First-principles data

crystal  space group  system  method  remark  result  observed
Zn4B6O12Te  I-43m  -  r2SCAN  -  isochoric specific heat at 298 K 0.517 J/(g K)  -
K3FeO3(110) surface  C2/m, No. 12  outermost layer O, subsurface K  r²SCAN+U  -  moment within spheres of topmost atoms (Fe) 3.62 μB  -
Mg2Pt4Cu3  C2/m, No. 12  -  r2SCAN  -  interband ε2 (3 eV) 10; interband ε2 (5 eV) 5.4  -
Sr2MgMoO6 (strontium magnesium molybdate)  I4/m, No. 87  Mo on the Mg site (MoMg)  r²SCAN with HSE06 band edges  further charges may be stable  emission width at 300 K (hole capture at charge +3) 0.77 eV  -
Tl2CuGeCl6  Fm-3m, No. 225  -  r2SCAN  -  states at Fermi level with spin-orbit coupling 0.13 per eV per atom  -
Er2SiO4Se  Pbcm, No. 57  absolute temperature 600 K  r2SCAN  -  cubic forces at classical thermal displacements percent of harmonic 20; four phonon percent of heat carrying phonons scattering 9; tunnelling percent of conductivity 24  -
SrYCuS3  P21/m, No. 11  -  r2SCAN  -  electrons per atom (filled shells, Y 4d) 1.8; electrons per atom (filled shells, Cu 3d) 9.7; band centre from the valence band top (filled shells, Cu 3d) -2.05 eV; electrons per atom (filled shells, S 3p) 5.0; band centre from the valence band top (filled shells, S 3p) -3.23 eV  -
kesterite copper zinc tin sulfide  -  Al-for-Zn substitution (AlZn)  r²SCAN with HSE06 band edges  further charges may be stable  transition level above valence band (+1/0) 1.29 eV; transition level below conduction band (+1/0) 0.02 eV  -
BaPtTeSe6  P312  -  MS2  doubtful: it includes the strain energy of another functional's geometry  formation energy -0.44 eV/atom  -
m-hafnium dioxide  -  Lu-for-Hf substitution neighboring an In-for-Hf substitution (LuHf–InHf)  PBE0  the host may rearrange around In_Hf–Lu_Hf(0)  transition level above valence band (0/-2) 1.65 eV  -
Ta3Li2  I4/mmm, No. 139  same cell size and shape as Ta3Cu2  PBEsol  -  lowest optical phonon at the zone centre (negative if imaginary) 93.24 cm⁻¹  -
Ba2B4Se13  P21/c, No. 14  F-for-Se substitution (FSe), crystallographic site 4e, x/a = 0.46, y/b = 0.23, z/c = 0.94  r²SCAN with HSE06 band edges  -  unpaired electrons (charge +1) 0.00; unpaired electrons (charge 0) 1; unpaired electrons (charge -1) 0.00  -
Lu6Si4O17  P2/c, No. 13  -  r2SCAN  -  strongest infrared line 914 cm-1; strongest infrared line's intensity 1792 km/mol; total infrared intensity 20904 km/mol; highest polar longitudinal frequency 1063 cm-1  -
Ag2InGaTe4  I-4, No. 82  -  r2SCAN  -  lowest optical phonon at the zone centre (negative if imaginary) 29.52 cm⁻¹; mean lattice thermal conductivity at 300 K 1.919 W/(m K); lattice thermal conductivity across the c axis at 300 K 1.927 W/(m K); lattice thermal conductivity along the c axis at 300 K 1.903 W/(m K); mean lattice thermal conductivity at 300 K with a single isotope of each element 1.926 W/(m K)  -
SbPoCl  P63mc, No. 186  absolute temperature 300 K  r²SCAN+rVV10  -  frequency below which heat is carried in 100 nm grains (50%) 40 cm-1; frequency below which heat is carried in 100 nm grains (90%) 130 cm-1  -
PdNi4Cu4In3  P3m1, No. 156  -  r2SCAN  -  density of states within about 0.4 eV of the Fermi level 0.513 states/eV per atom  -
CuNiF4  Cmmm, No. 65  -  r²SCAN+U  -  mean Bader charge (Cu) 1.47 e; mean Bader charge (Ni) 1.52 e; mean Bader charge (F) -0.75 e  -
RbGa2Al5O2N6  Cmc21, No. 36  -  r²SCAN+rVV10  -  formation energy -1.67 eV/atom  -
amorphous Sb39Ge22Se39  -  -  r²SCAN+rVV10  a learned potential made the glass; this method failed its lab check; its conductivities tend to be low  Allen-Feldman thermal conductivity (100 K) 0.142 W/(m K); Allen-Feldman thermal conductivity (150 K) 0.149 W/(m K); Allen-Feldman thermal conductivity (200 K) 0.152 W/(m K); Allen-Feldman thermal conductivity (250 K) 0.154 W/(m K); Allen-Feldman thermal conductivity (400 K) 0.155 W/(m K); Allen-Feldman thermal conductivity (500 K) 0.156 W/(m K)  -
Sc12Ni5Bi  Immm, No. 71  -  r2SCAN  the magnetic order is undecided  largest atomic moment 0.31 μB; magnetisation 0.05 T; size of the spin polarisation at Fermi level 11 %  -
Bi2MgO4  C2/m, No. 12  Li-for-Mg substitution (LiMg), at the defect's most favorable μ limit  r²SCAN with HSE06 band edges  -  formation energy with Fermi level at valence band top (charge +1) 1.04 eV; formation energy with Fermi level at valence band top (charge 0) 1.07 eV; formation energy with Fermi level at valence band top (charge -1) 1.66 eV  -
Y2NiIn8(001) surface  P4/mmm, No. 123  NM calculation  r2SCAN  -  work function 4.27 eV  -
Ba2Sc2O5(10-1) surface  C2/c, No. 15  outermost layer ScO, subsurface O, from the bulk band edges  r2SCAN  -  surface ionization energy 5.48 eV  -
UGeO4  I41/amd, No. 141  -  r²SCAN+U  -  volume 13.7 Å³/atom  UGeO4 (I41/a): volume = 12.09 Å³/atom (diffraction)
Zr2Ni2GaBi  I-42d  (112) surface, ending in Zr over Zr and 2 Ni, from the bulk band edges  r2SCAN  -  surface ionization energy 3.53 eV  -
RhAuZn2  P4/mmm, No. 123  -  PBEsol+SOC  -  plasma energy 4.5 eV; root mean square Fermi speed 0.77 ×10⁶ m/s; coupling weighted logarithmic mean phonon energy 13 meV; coupling weighted root mean square phonon energy 15 meV; lambda times mean square phonon energy 35 meV²; phonon energy below which half of lambda lies 13 meV  -
CaFeRuAs2  I-4m2, No. 119  -  r2SCAN  -  electrons per atom (filled shells, Fe 3d) 6.7; band centre from the Fermi level (filled shells, Fe 3d) -3.05 eV; electrons per atom (filled shells, Ru 4d) 7.5; band centre from the Fermi level (filled shells, Ru 4d) -2.78 eV; electrons per atom (filled shells, As 4s) 1.7; band centre from the Fermi level (filled shells, As 4s) -11.98 eV  -
Ce2Fe17N3  R-3m  -  r²SCAN+SOC  -  spin magnetisation 1.81 T  -
VxGe1−xO2 (x = 0.875)  Pmma, No. 51  chemically disordered alloy  HSE06  The cell didn't keep the structure that is given, since the atoms of one kind of site moved 0.10 Å together, so its values are those of a distorted form  computed band gap 1.95 eV  -
AcInIO6  P312, No. 149  -  r2SCAN  -  field gradient Vzz (In) 5.58 ×10²¹ V/m²; field gradient's asymmetry (In) 0.00; quadrupole coupling size (In) 104 MHz; highest NQR line (In) 17.4 MHz; field gradient Vzz (Ac) -15.8 ×10²¹ V/m²; field gradient's asymmetry (Ac) 0.00  -
V (vanadium)  Im-3m, No. 229  (100) slab  r2SCAN  -  surface energy 2.60 J/m2  V (bcc, Im-3m): mean surface energy = 2.5 J/m²
In2Al2P3Sb  Cm, No. 8  -  PBEsol  -  lowest optical phonon at the zone centre (negative if imaginary) 50.82 cm⁻¹  -